Computed values

crystal, space group, case, theory, remark, result, experiment
Fe6Ga2Al, C2/m, -, DFT (r2SCAN), -, Drude plasma frequency 5.23 eV; Fermi velocity vF (rms) 6.37 ×10⁵ m/s; electrical resistivity times electron MFP 13.5 ×10⁻¹⁶ Ω m²; minimum plasma frequency 4.28 eV; maximum plasma energy ħω_p 5.77 eV; electrical resistivity times electron mean free path (ρ·λ) for transport along the best axis 11.4 ×10⁻¹⁶ Ω m², -
Mn₅WP₆O₂₄, "P1, No. 1", -, r2SCAN+U, -, theoretical energy gap 0.40 eV, -
SrRbSb, "P4/nmm, No. 129", -, DFT (PBEsol), -, "C44 4.28 GPa; polycrystalline Poisson's ratio ν (Hill average) 0.308; polycrystalline longitudinal sound velocity 2.640 km/s; speed of sound (shear waves, polycrystal) 1.390 km/s; Debye temperature (elastic) 130.8 K", -
Ag₂NaRbTe₂, "P3̄m1, No. 164", -, TASK, -, harmonic mean of the directional hole effective masses 0.256 m₀, -
Sr2Pd4InSi3, P-4m2, -, DFT (r2SCAN), -, optical reflectivity R at 450 nm 56 %; optical reflectivity R at 550 nm 68 %; optical reflectivity R at 633 nm 68 %; optical reflectivity R at 650 nm 67 %, -
Ni₂CrCd₅O₈, "P4/mmm, No. 123", at the lattice parameters of Mg₅CrNi₂O₈, DFT (r2SCAN), -, average distance from each atom to its closest neighbor 2.025 angstrom; average of the 6 shortest interatomic distances from the Cd site 2.119 angstrom, -
beta-CuCa, -, -, DFT (r2SCAN), -, formation energy -0.11 eV/atom, -
VTl₃O₄, "P6₃, No. 173", -, r2SCAN+rVV10, -, mass density 7.81 g/cm3; energy above the lowest-energy combination of other phases -33 meV/atom; cohesive energy per atom 4.61 eV/atom, -
VRhCa₂O₆, "P2₁/c, No. 14", -, DFT (r2SCAN), -, elastic constant C11 291 GPa; elastic constant C12 170 GPa; elastic constant C13 119 GPa; elastic constant C22 297 GPa; elastic constant C23 122 GPa; elastic constant C33 355 GPa, -
NbTeSe, "R3m, No. 160", -, r2SCAN+rVV10, -, Bader volume averaged over Nb sites 15.0 Å^3; Bader volume averaged over Te sites 31.9 Å^3; Bader volume averaged over Se sites 27.6 Å^3, -
Sc₃Sr₃Sb₄, "P4/m, No. 83", -, DFT (r2SCAN), -, formation energy -1.02 eV/atom, -
Im-3m Na(111) on R-3m Bi2Te3(0001), -, -, r2SCAN+rVV10, -, d_min (film–substrate) 2.91 angstrom, -
EuSn3, Pm-3m, -, DFT (r2SCAN), "metallic, and in good metals electrons carry most of the heat", bulk-to-shear modulus ratio 1.67; longitudinal wave velocity 3.42 km/s; transverse sound velocity 1.98 km/s; Debye velocity 2.19 km/s; Debye temperature TD 218 K; minimum lattice contribution to the thermal conductivity 0.46 W m-1 K-1, -
Ta₄TiBa₃O₁₅, "Pc, No. 7", -, DFT (r2SCAN), -, n-type DOS effective mass 2.7 m₀; effective density of states at the conduction band edge at 300 K 1.1e+20 cm⁻³; gap to the next-higher conduction band 0.00 eV; hole effective mass 3.3 m₀; mdh* 5.7 m₀; 300 K effective density of valence-band states NV 3.4e+20 cm⁻³, -
CaCoP2O7, P-1, at 600 K, r2SCAN+U, -, 50% thermal conductivity accumulation frequency 97 cm-1; 90% thermal conductivity accumulation frequency 942 cm-1, -
Yb(SeO3)F, P-1, -, r2SCAN shifted to the HSE06 gap, -, long-wavelength refractive index 1.67; electronic contribution to the dielectric constant 2.80; n at 589 nm 1.69; birefringence Δn at long wavelengths 0.160; optical anisotropy Δn (589 nm) 0.171; Vd 52, -
SrCl₂O₆, "Fdd2, No. 43", -, DFT (r2SCAN), -, conduction-band effective mass 2.50 m₀, -
NiLiCsF₆, "P312, No. 149", -, DFT (r2SCAN), -, theoretical direct band gap 2.528 eV, -
Co₃GeSi₂, "P6/mmm, No. 191", -, DFT (r2SCAN), -, volume per atom 12.6 Å³/atom, -
tetragonal GeO₂ (101) on a tetragonal SrWO₄ (101) substrate, -, -, r2SCAN+rVV10 with HSE06 band edges, -, valence-band edge of the film above that of the substrate -0.320 eV; conduction-band edge of the film above that of the substrate -2.52 eV, -
PdTe₂, "P3̄m1, No. 164", under uniaxial strain of +1% in the [112̄0] direction, DFT (PBEsol), without LO-TO splitting, highest phonon wavenumber at q = 0 (without LO–TO splitting) 184 cm-1, -
cubic La₂Zr₂O₇ (110)/cubic PbTiO₃ (110) junction, -, -, r2SCAN+rVV10, -, d_min (film–substrate) 1.91 angstrom, -
RhCuNa₂F₈, "P1̄, No. 2", -, DFT (r2SCAN), -, energy above hull (E_hull) 23 meV/atom; cohesive energy per atom 3.76 eV/atom; mass density 3.82 g/cm3, -
B2 HgNd, -, -, DFT (r2SCAN), -, volume per atom 27.7 Å³/atom, volume 26.98 Å³/atom (diffraction)